* Co₃Al₂B₂ (space group Cmmm): MACE-MPA-0 (machine-learned potential) energy of formation -0.4 eV/atom
* NaPb₂PuO₆ (space group R3): r2SCAN meta-GGA volume 15 Å³/atom
* In₃SbS₄ (space group P1̄): r²SCAN+rVV10 net moment 0.0 μB/atom
* BiMn₂OsO₈ (space group Cmmm): r²SCAN+U field gradient Vzz (Bi) 44.0 ×10²¹ V/m², field gradient's asymmetry (Bi) 0.94, quadrupole coupling size (Bi) 449 MHz, highest NQR line (Bi) 69.3 MHz, field gradient Vzz (Mn) -1.97 ×10²¹ V/m², field gradient's asymmetry (Mn) 0.10
* LaRh₂SbP (space group P4/nmm): r2SCAN meta-GGA states at the Fermi level per eV per atom of its element (La 5d) 0.49, states at the Fermi level per eV per atom of its element (La 4f) 0.080, states at the Fermi level per eV per atom of its element (Rh 4d) 0.48, states at the Fermi level per eV per atom of its element (Sb 5s) 0.010, states at the Fermi level per eV per atom of its element (Sb 5p) 0.33, states at the Fermi level per eV per atom of its element (P 3p) 0.19
* BeZn₃Se₄ (space group I4̄2m): PET-MAD-S 1.6 (machine-learned potential) lowest optical phonon at the zone centre (negative if imaginary) 82.23 cm⁻¹
* Fe5Al6 (space group Immm), (001) surface, 17.7 Å film: MEAM (force field) surface energy 1.6 J/m2
* Cs₂K₂HgAs₂ (space group R3̄m): r²SCAN+rVV10 hole mass (in the ab plane) 2.0 m_e, hole mass (along c) 1.0 m_e
* beta-HfB₂O₅: r2SCAN meta-GGA vibrational free energy (50 K) 112 meV/atom, vibrational free energy (100 K) 111 meV/atom, vibrational free energy (200 K) 107 meV/atom, vibrational free energy (298 K) 98 meV/atom, vibrational free energy (600 K) 44 meV/atom, vibrational free energy (1000 K) -76 meV/atom
* AgAlS1.5Se0.5 (space group I-42d), random alloy: r2SCAN meta-GGA volume 22 Å³/atom
* Li₈TaO₆ (space group P1̄): r2SCAN meta-GGA rms displacement at 298 K (O, a) 0.080 Å, rms displacement at 298 K (O, b) 0.081 Å, rms displacement at 298 K (O, c) 0.080 Å
* Mg₃PN (space group Pm3̄m): r²SCAN+rVV10 bulk modulus 101 GPa
* rhombohedral LaGaO₃ (space group R3̄c), at p = 3 GPa: HSE06 hybrid DFT theoretical smallest direct gap 5.819 eV; vs measured: LaGaO3 (Pnma) at ambient pressure: band gap 4.4 eV
* Ag₃RuO₃F₃ (space group R3): r2SCAN meta-GGA resistivity times mean free path along worst axis 107 ×10⁻¹⁶ Ω m², spin polarisation of current 100 %
* PbGe4 (space group R3m): PET-OMat-S (machine-learned potential) (remark: without LO-TO splitting) top optical phonon 257 cm-1
* Mg₃HgTe₄ (space group P4̄3m), H in an interstitial position: DD-RSH-CAM transition level above valence band (+1/-1) 1.69 eV, transition level below conduction band (+1/-1) 0.83 eV
* oxyvanite (V₃O₅): r²SCAN+U energy of formation -2.5 eV/atom; vs measured: V3O5 (P2/c): formation enthalpy -1933 kJ/mol (298 K)
* YTe₂ (space group P4/nmm), holes: r²SCAN+SOC (remark: The undoped crystal's own electrons and holes change the coefficient by 10 μV/K or more up to 10²⁰ per cm³ at 300 K, up to 10²¹ at 600 K and up to 10²¹ at 900 K, and the second set's often at heavier doping and lower temperature too. Those values hang on the overlap, and on giving electrons and holes the same relaxation time. r2SCAN can close a real gap) Seebeck coefficient at 300 K (doping 1e+18 per cm³) 1 μV/K, Seebeck coefficient at 300 K (doping 1e+19 per cm³) 1 μV/K, Seebeck coefficient at 300 K (doping 1e+21 per cm³) 0 μV/K
* amorphous Hf48Al40Zr12 oxide: r²SCAN+rVV10 (remark: a learned potential made the glass; this method failed its lab check; its conductivities tend to be low) Allen-Feldman thermal conductivity at 300 K 0.908 W/(m K), thermal diffusivity at 300 K 0.354 mm²/s
* CaThBr6 (space group Pmma): r²SCAN+rVV10 (remark: has imaginary modes; without LO-TO splitting) top optical phonon 206 cm-1
* kurgantaite SrCaB₅O₉Cl·H₂O: r2SCAN meta-GGA elastic constant (C24) -11.0 GPa, elastic constant (C25) 6.9 GPa, elastic constant (C26) -12.9 GPa, elastic constant (C34) -6.0 GPa, elastic constant (C35) 12.0 GPa, elastic constant (C36) 1.9 GPa
* Ca₅Mg₂ (space group R3̄m): r2SCAN meta-GGA permittivity at 633 nm (ε1) -8.5, permittivity at 633 nm (ε2) 4.8
* Bi₃O₂S₃ (space group I4/mmm): r²SCAN+rVV10 volume 21 Å³/atom; vs measured: volume 20.31 Å³/atom (diffraction)
* Cs₄Mg₃Cl₁₀ (space group I4/mmm): HSE06 hybrid DFT theoretical band gap 5.8 eV